Simulation summary

compound & symmetry & case & measured & functional & V/N [A^3/atom] \\
\hline
hcp magnesium metal & P6$_3$/mmc, No. 194 & - & volume = 23.79 Å³/atom (diffraction) & DFT-PBE & 22.8 \\
chalcopyrite cadmium tin arsenide & - & - & - & DFT-PBEsol & 28.0 \\
AgBa$_2$ReO$_6$ & Fm$\bar{3}$m, No. 225 & - & - & DFT-PBE & 15.5 \\
La$_2$MgBe$_2$O$_6$ & R$\bar{3}$m, No. 166 & - & - & r²SCAN+rVV10 & 11.3 \\
YSc2InN4 & I-4m2 & - & - & PET-OMat-S (machine-learned potential) & 12.8 \\
iron(III) oxide & P3$_1$21, No. 152 & - & Fe2O3 (R-3c): volume = 10.09 Å³/atom (diffraction) & DFT-PBE & 15.8 \\
D019 La$_3$Al & - & - & - & r²SCAN+rVV10 & 30.4 \\
HfZrCO & P3m1 & - & - & DFT-PBEsol & 12.1 \\
NaLaAs$_2$ & P2$_1$/m, No. 11 & - & - & DFT-HSE06 & 24.5 \\
Zr3MnN & Pm-3m & - & - & DFT-r2SCAN & 17.9 \\
CaNi$_2$Si$_2$ & I4/mmm, No. 139 & - & - & DFT-PBE & 15.4 \\
sphalerite zinc(II) selenide & - & uniaxial strain ∥ [001]: -2.4% & unstrained ZnSe (F-43m): volume = 22.55 Å³/atom (diffraction) & rev-vdW-DF2 & 23.4 \\
LiLaI$_2$ & P$\bar{6}$m2, No. 187 & - & - & DFT-r2SCAN & 30.1 \\
Pb$_4$TeSe$_3$ & Pm$\bar{3}$m, No. 221 & - & - & DFT-PBE & 31.5 \\
silicon carbide & P3m1, No. 156 & (0001) plane strained biaxially by -1.5% & unstrained SiC (R3m): volume = 10.36 Å³/atom (diffraction) & DFT-PBE & 10.6 \\
CrB-type calcium monosilicide & - & - & volume = 24.22 Å³/atom (diffraction) & DFT-r2SCAN & 23.7 \\
disodium tungstate & C2/c, No. 15 & - & Na2WO4 (Fd-3m): volume = 13.59 Å³/atom (298 K, diffraction) & r²SCAN+rVV10 & 12.3 \\
MgVAsO$_6$ & Cm, No. 8 & - & - & PET-OMat-S (machine-learned potential) & 13.2 \\
Mg$_2$Rh & Pnma, No. 62 & - & - & DFT-r2SCAN & 16.4 \\
Cs$_2$CoS$_2$ & Ibam, No. 72 & - & - & DFT-r2SCAN & 31.7 \\
C15 ZrMo$_2$ & Fd$\bar{3}$m, No. 227 & (001) plane strained biaxially by -2.4% & unstrained ZrMo2 (Fd-3m): volume = 18.36 Å³/atom (diffraction) & DFT-PBE & 18.0 \\
Cr$_3$Ga & Pm$\bar{3}$n, No. 223 & - & volume = 12.58 Å³/atom (diffraction) & DFT-PBEsol & 11.7 \\
rhombohedral perovskite potassium niobium oxide & - & - & KNbO3 (P4mm): volume = 12.98 Å³/atom (diffraction) & DFT-PBEsol & 12.8 \\
L12 ScPd$_3$ & Pm$\bar{3}$m, No. 221 & - & volume = 15.63 Å³/atom (diffraction) & DFT (LDA) & 14.9 \\
KAgAc$_2$Se$_4$ & R$\bar{3}$m, No. 166 & - & - & DFT-r2SCAN & 31.1 \\
TiTaB4 & R-3m & - & - & DFT-r2SCAN & 9.1 \\
antifluorite diiridium phosphide & - & - & volume = 14.19 Å³/atom (diffraction) & PET-OMAD-S (machine-learned potential) & 14.1 \\
LaZn2In2 & I4/mmm & - & - & DFT-r2SCAN & 22.6 \\
Ta$_4$N$_5$ & I4/m, No. 87 & - & - & DFT-PBE & 11.3 \\
Mg$_2$RuH$_2$ & I4/mmm, No. 139 & - & - & DFT-r2SCAN & 11.2 \\
VSiB & Cmcm, No. 63 & - & - & DFT-r2SCAN & 9.9 \\
Be(OH)F & P2$_1$2$_1$2$_1$, No. 19 & - & - & r²SCAN+rVV10 & 7.9 \\